First-principles data

Q: What does r2SCAN meta-GGA give for a neutral Ta vacancy in ZrTa2Ir9 (P4/mmm) (24-atom cell)?
A: The electronic density of states near the Fermi level (within about 0.4 eV) is 0.698 states/eV per atom.

Task: estimate the r2SCAN meta-GGA result for HfPd6Zn5 (Cmmm, #65).
Answer: lattice constant a 4.079 Å, unit-cell parameter b 12.14 Å and lattice parameter c 7.077 Å

Q: What does HSE06 hybrid DFT give for Fr2NaCeBr6 (Fm-3m, #225)?
A: The theoretical band gap is 4.81 eV.

Task: estimate the r2SCAN+D4 result for Pb2VO2(SeO3)2Cl (P21).
Answer: volume per atom 15.6 A^3/atom
In the lab, it shows a volume of 15.75 Å³/atom (293 K, diffraction).

Task: estimate the DFT (PBEsol) result for Zr3Si2Ge (C2/c, #15).
Answer: theoretical band gap 0.00 eV

Q: What does r2SCAN+rVV10 give for C12H23Al2NO (P-1)?
A: The average Bader charge of N is -1.63 e, the average Bader charge of H is 0.03 e, the average Bader charge of Al is 2.40 e, the average Bader charge of C is -0.22 e and the average Bader charge of O is -1.26 e.

Task: estimate the r2SCAN with HSE06 band edges result for Br on Se's site in BiRhSe (P213) (in the growth that favours it most) (remark: further charges may be stable).
Answer: defect formation energy at the valence band maximum (q = +1) 0.25 eV and defect formation energy at the valence band maximum (q = 0) 0.93 eV

Task: estimate the r2SCAN with HSE06 band edges result for F on O's site in AgCu3O2 (R-3m) (in the growth that favours it most).
Answer: defect formation energy at the valence band maximum (q = +1) 0.73 eV, defect formation energy at the valence band maximum (q = 0) 2.49 eV and defect formation energy at the valence band maximum (q = -1) 2.90 eV

Q: What does r2SCAN+rVV10 give for Sc2HBr3 (C2/m, #12)?
A: The nearest-neighbour Sc–H distance is 2.04 Å and the nearest-neighbour Sc–Br distance is 2.64 Å.

Task: estimate the r2SCAN meta-GGA result for Y3RhC4 (Immm, #71).
Answer: n(Y 4d) per atom summed over filled states 1.9, Y 4d-band center vs. E_F (occupied states) -3.35 eV, n(Rh 4d) per atom summed over filled states 8.0, Rh 4d-band center vs. E_F (occupied states) -3.00 eV, n(C 2p) per atom summed over filled states 3.2 and C 2p-band center vs. E_F (occupied states) -4.36 eV

Q: What does r2SCAN+U give for MnPtTeO6 (P-31c, #163)?
A: The volume per atom is 11.8 A^3/atom.

Q: What does r2SCAN with HSE06 band edges give for a vanadium dopant on a hafnium site in BaHfN2 (P4/nmm, #129)?
A: The (+/0) thermodynamic transition level above the valence band edge is 1.38 eV and the (+/0) thermodynamic transition level below the conduction band edge is 0.91 eV.

Q: What does HISS give for NaIn3P2Te2 (P-4m2, #115) (-3% biaxial strain in the (001) plane, other dimensions held)?
A: The theoretical band gap is 1.65 eV.

Q: What does r2SCAN+U+rVV10 give for Mg2NiCl6 (C2/m)?
A: The net magnetisation M of the isolated layer is 2 μB per formula unit, the monolayer thickness excluding van der Waals radii is 2.77 Å, the lattice strain on going from bulk to free-standing monolayer is 0.0 %, the centre-to-centre layer separation in the crystal is 5.82 Å and the minimum interlayer atom–atom distance is 3.69 Å.

Task: estimate the r2SCAN meta-GGA result for LuScNi4 (F-43m).
Answer: n(Ni 3d) per atom summed over filled states 8.8 and Ni 3d-band center vs. E_F (occupied states) -2.05 eV

Q: What does r2SCAN meta-GGA give for K2RhCl2F4 (I4/mmm, #139)?
A: The effective density of states in the valence band at 300 K is 2.2e+20 cm⁻³, the ΔE to next VB (same spin) is 0.00 eV and the energy spacing ΔE between the α- and β-spin valence-band tops is 0.23 eV.